Measured properties

formula, source, volume of the conventional unit cell
"LiUN2 (I41/amd, 16 atoms per cell, diffraction)", lab-measured, "212.9 Å³, or 13.31 Å³ per atom"
"SrLi2SnS4 (I-42m, Z = 2, 296 K, diffraction)", lab-measured, "351.1 Å³, or 21.94 Å³ per atom"